Values from experiment

composition, source, unit cell volume [Å³]
"KB2H3O5 (P-1, Z = 4, diffraction)", lab-measured, 452.4
"YMnSi (P4/nmm, Z = 2, powder)", lab-measured, 112.7
"Bi4TeS2 (R3m, hexagonal axes, Z = 3)", lab-measured, 618.1
"Ba6Mg23 (Th6Mn23 type, Fm-3m, Z = 4)", lab-measured, 3519
"Cs3Sb2Br9 (P-3m1, Z = 1)", lab-measured, 529.1
"Sm2Ga9NiGe2 (P4/nmm, 28 atoms per cell, 298 K, diffraction)", lab-measured, 520.8
"RaSe (Fm-3m, Z = 4)", lab-measured, 314.4
"CsReBr4 (Pbca, 48 atoms per cell, diffraction)", lab-measured, 1658
"C6H11O10N3Cl2 (P-1, 64 atoms per cell, 115 K, diffraction)", lab-measured, 648.3
"BiPt (P63/mmc, Z = 2, diffraction)", lab-measured, 88.52
"Co2MnSn (L2_1 full Heusler, Fm-3m, 16 atoms per cell)", lab-measured, 216
"Na3CoN6O12 (R-3m, hexagonal axes, 66 atoms per cell, diffraction)", lab-measured, 786.4
"EuAgBi (P63/mmc, 6 atoms per cell, diffraction)", lab-measured, 167.7
"KLaCO4 (Pcca, Z = 4, diffraction)", lab-measured, 399.4
"TlCl (CsCl type, Pm-3m, 2 atoms per cell, 298 K)", lab-measured, 56.62
"C7H6ClNO2 (P-1, 34 atoms per cell, 293 K, diffraction)", lab-measured, 373.6
"BiH6C3S2I2N (C2/c, Z = 8, 100 K, diffraction)", lab-measured, 2133
"SnO (tetragonal, P4/nmm, Z = 2)", lab-measured, 69.91
"Nd3GaO6 (Cmc21, Z = 4)", lab-measured, 590.7
"YRh (Pm-3m, 2 atoms per cell, experimental lattice constant quoted from Seipler et al.)", lab-measured, 39.55
"NaBH4 (P42/nmc, 12 atoms per cell, 10 K, neutron powder diffraction)", lab-measured, 110.1
"Li3BN2 (I41/amd, 48 atoms per cell, powder XRD)", lab-measured, 450.8
"Ca3Co2O6 (R-3c, hexagonal axes, 66 atoms per cell)", lab-measured, 741
"InP2H6NO6 (P63mc, Z = 2, 293 K, diffraction)", lab-measured, 339.2
"UP2H10CO11 (Pnma, 100 atoms per cell, 100 K, diffraction)", lab-measured, 1048
"Zr2BIr6 (Fm-3m, 36 atoms per cell, powder, X-ray diffraction)", lab-measured, 510.1
"EuIn4Ir (Cmcm, Z = 4, 293 K, diffraction)", lab-measured, 568.5
"Hg4As2I3 (Pa-3, Z = 8, diffraction)", lab-measured, 2196
"VCu3S4 (P-43m, 8 atoms per cell, X-ray diffraction)", lab-measured, 156.7
"C17H13 (P-1, 60 atoms per cell, 293 K, diffraction)", lab-measured, 628.3
"AlTlF4 (P4/mmm, 6 atoms per cell, diffraction)", lab-measured, 83.01
"LuI3 (hexagonal, R-3, hexagonal axes, 24 atoms per cell)", lab-measured, 980.8